We ran r2SCAN meta-GGA on NiH [Fm-3m] and found that its bulk modulus is 218 GPa. In experiments on NiH (Fm-3m), the bulk modulus is 191 GPa (gamma2, fcc metal lattice with octahedral H (rocksalt), powder, 300 K, x-ray diffraction equation of state).
We ran r2SCAN+rVV10 on amorphous 85.7HfO₂·14.3Al₂O₃ (remark: a learned potential made the glass) and found that its electronic dielectric constant is 4.02 and its static dielectric constant is 15.8.
When trigonal CsHgCrBr₆ [P312] is calculated with r2SCAN+U+rVV10, the sizes of spin moments (with spin-orbit coupling, Cr) is 2.90 μB.
When Mo2Ru4AgAl [R-3m] (-2.4% uniaxial strain along [0001]) is calculated with r2SCAN meta-GGA, the volume is 14.3 Å³ per atom.
When tetragonal SrScPt₂ [P4/mmm] is calculated with r2SCAN meta-GGA, the states at Fermi level with spin-orbit coupling is 0.51 per eV per atom.
When the Cl self-interstitial (Clᵢ) in orthorhombic WO₂Cl₂ [Pmc2₁] is calculated with r2SCAN+rVV10 with HSE06 band edges (remark: further charges may be stable), the transition level above valence band (+1/0) is 2.04 eV, the transition level below conduction band (+1/0) is 1.15 eV, the transition level above valence band (0/-1) is 2.89 eV and the transition level below conduction band (0/-1) is 0.31 eV.
We ran HSE06 hybrid DFT on monoclinic BaCaPd [P2₁/m] and found that its bulk modulus is 18 GPa.
We ran HSE06 hybrid DFT on orthorhombic Ru₅Ag₃ [Amm2] (on the lattice of Ru5Rh3) and found that its density of states within about 0.2 eV of the Fermi level is 0.666 states/eV per atom.
When InGa4P2Sb3 [R3m] is calculated with DFT (PBEsol), the bulk modulus is 59 GPa.
When tetragonal Cu₂HgSiS₄ [I4̄2m] is calculated with DFT-LDA, the calculated smallest direct gap is 0.519 eV.
When tetragonal HfTaNbC₃ [P4mm] is calculated with DFT (PBEsol), the lowest optical phonon at the zone centre (negative if imaginary) is 85.77 cm⁻¹, the resistivity from phonons at 300 K (in the basal plane) is 27.20 μΩ cm, the resistivity from phonons at 300 K (along c) is 20.01 μΩ cm, the electron-phonon coupling constant λ is 0.752 and the electrons' mean free path at 300 K is 4.509 nm.
When orthorhombic La₃Ir₃Ga₂ [Cmcm] is calculated with r2SCAN meta-GGA, the permittivity at 633 nm (ε1) is 2.1 and the permittivity at 633 nm (ε2) is 19.
We ran r2SCAN+rVV10 on rhombohedral Ba₈Pt₃Au [R3̄m] (remark: metallic, and in good metals electrons carry most of the heat) and found that its bulk over shear modulus is 2.36, its longitudinal sound speed is 2.03 km/s, its transverse sound speed is 1.05 km/s, its mean sound speed is 1.18 km/s, its Debye temperature is 98 K and its minimum lattice thermal conductivity is 0.18 W/(m K).
When the (110) surface plane of tetragonal CuMg₂AlTe₄ [I4̄] is calculated with r2SCAN+rVV10, the surface energy is 0.72 J/m².
When tetragonal CsBr₂F [P4/mmm] is calculated with r2SCAN+rVV10 and r2SCAN, the total infrared intensity is 1402 km/mol and the highest polar longitudinal frequency is 298 cm-1.
When gehlenite (Ca₂Al₂SiO₇) is calculated with r2SCAN meta-GGA (remark: signs depend on the cell's orientation), the piezoelectric stress coefficient (e14) is 0.37 C/m² and the piezoelectric stress coefficient (e36) is 0.05 C/m².
We ran r2SCAN+rVV10 on Al2TeS2 [I41md] and found that its gap slope with pressure is -20.5 meV/GPa, its calculated gap slope with log volume is 0.67 eV, its calculated least direct gap slope with log volume is 1.99 eV and its hydrostatic bulk modulus is 32.9 GPa.
We ran r2SCAN meta-GGA on monoclinic ordered Cd₀.₂₅Zn₀.₇₅Se₀.₅Te₀.₅ [Pm] (-3.6% biaxial strain in the (010) plane) and found that its lowest optical phonon at the zone centre (negative if imaginary) is 36.90 cm⁻¹.
When rhombohedral Cd₃Zn₄Se₇ [R3m] (+2% biaxial strain in the (0001) plane) is calculated with DFT (PBEsol), the lowest optical phonon at the zone centre (negative if imaginary) is 21.96 cm⁻¹.
We ran LAK on orthorhombic NaAlSi₅ [Cmc2₁] and found that its net moment is 0.00 μB per atom.
When rhombohedral ordered Ga₁.₂₅Al₀.₇₅NSb [R3m] is calculated with optB88-vdW (remark: doubtful: it includes the strain energy of another functional's geometry), the energy of formation is -0.31 eV per atom.
We ran r2SCAN meta-GGA on rhombohedral Li₂BaCu₂P₂ [R3̄m] and found that its interband ε2 (0.5 eV) is 1.9, its interband ε2 (0.75 eV) is 0.14, its interband ε2 (1 eV) is 0.13, its interband ε2 (1.25 eV) is 2.7, its interband ε2 (1.5 eV) is 6.6 and its interband ε2 (2 eV) is 7.4.
When tetragonal ordered KLiSe₀.₅Te₀.₅ [P4mm] (-1.2% uniaxial strain along [110]) is calculated with r2SCAN meta-GGA, the lowest optical phonon at the zone centre (negative if imaginary) is 79.75 cm⁻¹, the mean electronic relative permittivity is 3.935 and the long-wavelength refractive index (mean over directions) is 1.984.
When rhombohedral TlScSe₂ [R3̄m] (temperature: 900, bands: hse06, carriers: electrons, doping: 19) is calculated with strained cells' levels (r2SCAN, without spin-orbit coupling), the electrons' deformation potential is 1.9 eV.